| formula | space group | case | theory | remark | atomic volume [Å3/atom] | observed |
|---|---|---|---|---|---|---|
| HfAuCoZn | F-43m | - | PET-OMat-S (machine-learned potential) | not the ground state | 16.0 | - |
| HgAlBr4 | P-1 | - | r2SCAN+D3(BJ) | - | 31.1 | - |
| Pd3AuSn6 | R-3m | - | DFT (PBEsol) | - | 21.8 | - |
| BaAg2Si2 | I4/mmm | - | r2SCAN-L | - | 22.0 | - |
| CeIrAl4Ga2 | P4/mmm | pressurized to 6 GPa | DFT (r2SCAN) | - | 17.4 | - |
| BaCoGe3 | I4mm | - | DFT (r2SCAN) | - | 20.2 | - |
| NaNO3 | R32 | - | vdW-DF-cx | - | 13.1 | NaNO3 (R-3c): volume 12.50 Å³/atom (diffraction) |
| Sr3Ag3Au8 | Immm | - | DFT (r2SCAN) | - | 22.4 | - |
| PdCrSnO6 | P4_2nm | - | DFT (r2SCAN) | - | 10.7 | - |
| Cd2TeS | P-4m2 | - | Stillinger-Weber (force field) | - | 29.1 | - |
| tetragonal perovskite bismuth cobaltite | - | - | r2SCAN+U | - | 13.2 | - |
| BiAuF6 | Fm-3m | - | MACE-MPA-0 (machine-learned potential) | - | 21.2 | - |
| HfSe3 | P21/m | -0.75% uniaxial strain along [010] | r2SCAN+D3(BJ) | - | 23.3 | - |
| SrCa2Ti2O7 | P4_2/mnm | - | DFT (r2SCAN) | - | 12.2 | - |
| AlS | R-3m | - | rev-vdW-DF2 | - | 22.0 | - |
| Ca3Sn4Te8 | C2/m | - | r2SCAN+rVV10 | - | 33.1 | - |
| Y2Ni3Ir | R-3m | - | DFT (r2SCAN) | - | 15.8 | - |
| Ge8SiC7 | P3m1 | under biaxial strain of +0.8% in the (0001) plane | GFN1-xTB (tight binding) | doubtful: it relaxed to a cell whose proportions differ from the given one's by over 8% | 14.5 | - |
| TaW3Se8 | Imm2 | uniaxially strained by +1.5% along [100] | rev-vdW-DF2 | - | 21.1 | - |
| LiHgSBr | Pmma | - | r2SCAN+rVV10 | - | 25.4 | - |
| Ba2AgIn | P2_1/m | - | DFT (r2SCAN) | - | 39.1 | - |
| K4Zn3PdF12 | Im-3m | - | DFT (r2SCAN) | - | 13.9 | - |
| NbZr2SiC4 | P3m1 | - | DFT (r2SCAN) | - | 14.3 | - |
| LaIrGe | I4_1md | - | DFT (r2SCAN) | - | 22.7 | - |